First-principles data

Compound & Space group & System & Method & Remark & Result & experimental value \\
\hline
cubic RuTi & Pm$\bar{3}$m & constrained to the RuAl lattice & r2SCAN meta-GGA & - & N(E) within ~0.2 eV of E$_{F}$ 0.237 states/eV per atom; Fermi-surface average of v$_{F}$ 7.760 10⁵ m/s; isotropic shear modulus μ (Hill approximation) 147.4 GPa; E$_{VRH}$ 383.6 GPa; C11 589.0 GPa; C12 187.9 GPa & - \\
B2 CoAl & Pm-3m & - & DFT (PBEsol) & - & N(E) within ~0.2 eV of E$_{F}$ 0.406 states/eV per atom; Fermi-surface average of v$_{F}$ 2.955 10⁵ m/s; isotropic shear modulus μ (Hill approximation) 118.7 GPa; E$_{VRH}$ 295.7 GPa; C11 303.3 GPa; C12 139.5 GPa & Young's modulus 294 GPa (B2) \\
tetragonal TiTaRuAl & P4mm & - & DFT (PBEsol) & - & N(E) within ~0.2 eV of E$_{F}$ 1.093 states/eV per atom; Fermi-surface average of v$_{F}$ 2.520 10⁵ m/s; isotropic shear modulus μ (Hill approximation) 65.44 GPa; E$_{VRH}$ 172.7 GPa; C11 315.4 GPa; C12 92.76 GPa & - \\
trigonal TaVN & P3m1 & - & AM05 & - & N(E) within ~0.2 eV of E$_{F}$ 0.460 states/eV per atom; Fermi-surface average of v$_{F}$ 4.802 10⁵ m/s & - \\
trigonal WSiC$_{2}$ & P3m1 & - & r2SCAN meta-GGA & - & N(E) within ~0.2 eV of E$_{F}$ 0.253 states/eV per atom; Fermi-surface average of v$_{F}$ 4.816 10⁵ m/s; isotropic shear modulus μ (Hill approximation) 120.4 GPa; E$_{VRH}$ 308.6 GPa; C11 426.4 GPa; C12 134.9 GPa & - \\
B2 LuZn & Pm-3m & - & DFT-LDA & - & N(E) within ~0.2 eV of E$_{F}$ 0.913 states/eV per atom; Fermi-surface average of v$_{F}$ 3.680 10⁵ m/s & - \\
fcc palladium & - & - & r2SCAN meta-GGA & - & N(E) within ~0.2 eV of E$_{F}$ 2.057 states/eV per atom; Fermi-surface average of v$_{F}$ 2.925 10⁵ m/s; direction-averaged Drude plasma frequency 7.292 eV; product of resistivity and electron mean free path, averaged over directions 4.493 10⁻¹⁶ Ω m² & plasma energy 5.46 eV (Drude fit by eye to infrared optical constants) \\
rock-salt tantalum monocarbide & Fm$\bar{3}$m & (001) plane strained biaxially by +1.6% & DFT (PBE) & - & N(E) within ~0.2 eV of E$_{F}$ 0.324 states/eV per atom; Fermi-surface average of v$_{F}$ 9.424 10⁵ m/s; strain energy 13.17 meV atom⁻¹; direction-averaged in-plane stress σ$_{ip}$ (positive for tension) 11.66 GPa & - \\
B2 AuLu & Pm-3m & - & MS2 & - & N(E) within ~0.2 eV of E$_{F}$ 0.468 states/eV per atom; Fermi-surface average of v$_{F}$ 7.536 10⁵ m/s & - \\
α-tin & - & (001) plane strained biaxially by -2% & DFT (PBEsol) & - & N(E) within ~0.2 eV of E$_{F}$ 0.064 states/eV per atom; isotropic shear modulus μ (Hill approximation) 22.32 GPa; E$_{VRH}$ 57.77 GPa; strain energy 6.097 meV atom⁻¹; direction-averaged in-plane stress σ$_{ip}$ (positive for tension) -1.269 GPa; Poisson's ratio (Hill) 0.294 & unstrained Sn (I41/amd): Young's modulus 45 GPa (approximate); unstrained Sn (beta (white tin), I41/amd): Poisson's ratio 0.33; unstrained Sn (β (tetragonal), I41/amd): shear modulus 20.6 GPa \\
diamond-cubic germanium & - & (001) plane strained biaxially by -0.75% & DFT (PBEsol) & doubtful & N(E) within ~0.2 eV of E$_{F}$ 0.017 states/eV per atom & - \\
hexagonal niobium(IV) carbide (NbC) & P$\bar{6}$m2 & constrained to the WC lattice & DFT (PBE) & - & N(E) within ~0.2 eV of E$_{F}$ 0.698 states/eV per atom; Fermi-surface average of v$_{F}$ 4.206 10⁵ m/s; direction-averaged Drude plasma frequency 5.913 eV; in-plane Drude plasma frequency 5.911 eV; Drude plasma frequency for light polarized along c 5.917 eV; product of resistivity and electron mean free path, averaged over directions 6.690 10⁻¹⁶ Ω m² & - \\